Calculated properties

Experiment gives CoSn2 (I4/mcm) a volume of 18.42 Å³/atom (diffraction). At the r²SCAN level, CoSn2 (space group I4/mcm) shows a cell volume per atom of 18.1 Å^3/atom.

At the r2SCAN+rVV10 level, C28H18Eu2N4O16S2 (space group P-1) shows an orbital-resolved DOS at E_F for S 3p (eV⁻¹ per S atom) of 0.001.

According to PBEsol, tantalum ruthenium oxide (TaRu3O8) (space group R-3) (remark: without LO-TO splitting) has an ω_max(Γ) of 705 cm^-1.

According to r2SCAN+rVV10, yttrium zinc chloride (YZnCl5) (space group C2/c) has a shortest Zn–Cl bond length of 2.28 Å and a shortest Y–Cl bond length of 2.63 Å.

At the r²SCAN level, PdAuBi2 (space group P-3m1) shows a ratio of absorption cross-section to particle volume for a small sphere suspended in water at wavelengths of 400 to 700 nm of 15 μm²/μm³ and a ratio of absorption cross-section to particle volume for a small sphere suspended in water at wavelengths of 700 to 1350 nm of 3.1 μm²/μm³.

According to r2SCAN+U, thallium copper nickel chloride (Tl2CuNiCl6) (space group I4/mmm) has a calculated VBM–CBM gap of 0.91 eV.

At the r2SCAN + spin-orbit coupling level, LaCrSi3 (space group P63/mmc) shows an orbital moment per La atom (M ∥ a) of -0.002 Bohr magnetons.

According to r²SCAN, the La-Cu-Zn compound La3CuZn3 (space group Imm2) has a formation energy of -0.28 eV atom⁻¹.

According to r2SCAN+rVV10, sodium ruthenium bromide (Na3RuBr7) (space group Cm) has an energy above the convex hull of 76 meV atom⁻¹, a cohesive energy (E_coh) of 2.92 eV atom⁻¹ and a mass density of 3.48 g/cm^3.

According to r²SCAN, the Li-Rh-Zn compound Li3Rh2Zn (space group Fddd) has an interband ε_2 at 0.5 eV of 52, an interband ε_2 at 0.75 eV of 36, an interband ε_2 at 1 eV of 28, an interband ε_2 at 1.25 eV of 26, an interband ε_2 at 1.5 eV of 23 and an interband ε_2 at 2 eV of 22.

According to r2SCAN + spin-orbit coupling, Tl2SiSe3 (space group P-1) has a Seebeck coefficient S of the undoped material at 900 K of -120 μV/K.

According to r²SCAN, the Fe-Ni-Pt compound Fe5NiPt4 (space group Pmmm) has a Ni-projected spin moment magnitude from a calculation with spin-orbit coupling of 0.85 Bohr magnetons, a Pt-projected spin moment magnitude from a calculation with spin-orbit coupling of 0.41 Bohr magnetons and a net spin moment μ_S from a spin-orbit calculation of 17.99 μB per formula unit.

When Hf3N4 (cubic (c-Hf3N4), I-43d) is measured, the density is 13.06 g/cm³. According to r²SCAN, hafnium nitride (Hf3N4) (space group R-3m) has a mass density of 10.39 g/cm^3 and a cohesive energy (E_coh) of 7.31 eV atom⁻¹.

According to r2SCAN+rVV10, lanthanum silver selenide (LaAgSe2) (space group Pm) has a zz component of the Ag electric-field-gradient tensor in its principal axis system of 16.7 ×10²¹ V/m², an EFG asymmetry (Ag) of 0.21, a zz component of the La electric-field-gradient tensor in its principal axis system of -2.93 ×10²¹ V/m², an EFG asymmetry (La) of 0.30, a magnitude of e²qQ/h at the La site of 14.6 MHz and a max. NQR freq. (La) of 3.10 MHz.

At the r2SCAN+rVV10 with HSE06 band edges level, a cubic GaSb(110)/orthorhombic ScAlO3(001) stack shows a valence band offset (film relative to the substrate) of 3.82 eV and a conduction band offset (film relative to the substrate) of -2.10 eV.

As measured, Ca2CuO3 (Immm) has a Debye temperature of 521 K (single crystal, calorimetric, heat capacity). According to r²SCAN, calcium copper oxide (Ca2CuO3) (space group Immm) has a longitudinal sound speed c_l of 7.17 km s⁻¹, a shear wave velocity of 4.07 km s⁻¹ and a θ_D of 571 K.

According to r²SCAN, the Ca-Ni-Sn compound Ca2NiSn3 (space group Fmmm) has an interband ε_2 at 3 eV of 13 and an interband ε_2 at 5 eV of 7.1.

According to HSE06, KCdSbCl6 (space group P312) ((0001) plane strained biaxially by -3%, remaining dimensions unchanged) has a lowest optical phonon frequency at Γ (imaginary shown as negative) of 27.20 cm^-1.

At the r2SCAN and HSE06 level, GdY15O24 (space group C2) shows an elastic constant C11 of 241 GPa, an elastic constant C12 of 112 GPa, an elastic constant C13 of 92.7 GPa, an elastic constant C22 of 222 GPa, an elastic constant C23 of 113 GPa and an elastic constant C33 of 241 GPa.

According to r2SCAN+rVV10, thallium strontium iodide (TlSrI3) (space group Cmcm) has a CBM effective mass of 0.56 m_0.

According to r²SCAN, HfZrMn4 (space group R3m) has a bulk modulus B_0 of 71 GPa.

At the r2SCAN+rVV10 level, the (10-12) surface plane of GeSiTe3 (space group P-31m) shows a surface energy per unit area of 0.29 J m⁻².

According to r²SCAN, the V-Rh compound V15Rh (space group Pm-3m) has a logarithmic derivative of the magnetic moment with respect to volume of 16.1 and a bulk modulus of elasticity of 184 GPa.

As measured, Al2Cu (I4/mcm) has a bulk modulus of 117 GPa (powder, equation of state fit). According to PET-OMAD-S (machine-learned potential), the Al-Cu compound Al2Cu (space group I4/mmm) has a bulk modulus B_0 of 96 GPa.

According to r2SCAN+rVV10, thallium copper cadmium bromide (Tl2CuCdBr6) (space group I4/m) has an energy above the convex hull of 47 meV atom⁻¹, a cohesive energy (E_coh) of 2.69 eV atom⁻¹, a mass density of 6.10 g/cm^3 and a formation energy with SOC of -0.748 eV atom⁻¹.

According to r²SCAN, the Ca-Mg-Ag compound Ca3Mg4Ag4 (space group Immm) has an interband ε_2 at 0.5 eV of 131, an interband ε_2 at 0.75 eV of 71, an interband ε_2 at 1 eV of 38, an interband ε_2 at 1.25 eV of 24, an interband ε_2 at 1.5 eV of 13 and an interband ε_2 at 2 eV of 6.5.

At the r2SCAN+rVV10 level, rubidium iron sulfide (Rb3FeS3) (space group P2_1/c) (calculated at 300 K) shows a cubic-to-harmonic force ratio in percent at classical thermal displacements of 24, a 100 × τ_4ph⁻¹/τ_total⁻¹ for heat-carrying modes of 21 and a percentage of lattice thermal conductivity from wave-like tunnelling of 48.

In the lab, DyCrO3 (Pnma) shows a density of 7850 kg/m³, or 7.85 g/cm³. According to r2SCAN+U, DyCrO3 (space group Pnma) (remark: 4f levels left out) has an energy above the convex hull of 0.0 meV atom⁻¹, a mass density of 7.99 g/cm^3 and a total magnetic moment μ_tot excluding 4f electrons of 0.00 μB per formula unit.

At the r2SCAN+rVV10 level, La4YBi5 (space group I4/m) shows a real part of the dielectric function at 633 nm of 10 and an Im(ε) at 633 nm of 10.

According to r²SCAN, calcium nickel platinum carbide (Ca3Ni6PtC2) (space group R-3m) has an orbital-resolved DOS at E_F for Ca 3d (eV⁻¹ per Ca atom) of 0.090, an orbital-resolved DOS at E_F for Ni 3d (eV⁻¹ per Ni atom) of 0.34, an orbital-resolved DOS at E_F for Pt 5d (eV⁻¹ per Pt atom) of 0.10 and an orbital-resolved DOS at E_F for C 2p (eV⁻¹ per C atom) of 0.23.

At the r2SCANh level, Bi2O3 (space group P42) shows a total magnetic moment per atom of 0.00 μB/atom.

According to HSE06, MoRu3Ni2 (space group Amm2) (+2% uniaxial strain along [100]) (remark: doubtful: the k-mesh, or the interpolation on it, may be too coarse) has a mean density of states in a window of roughly ±0.2 eV centred on E_F of 0.711 states/eV per atom.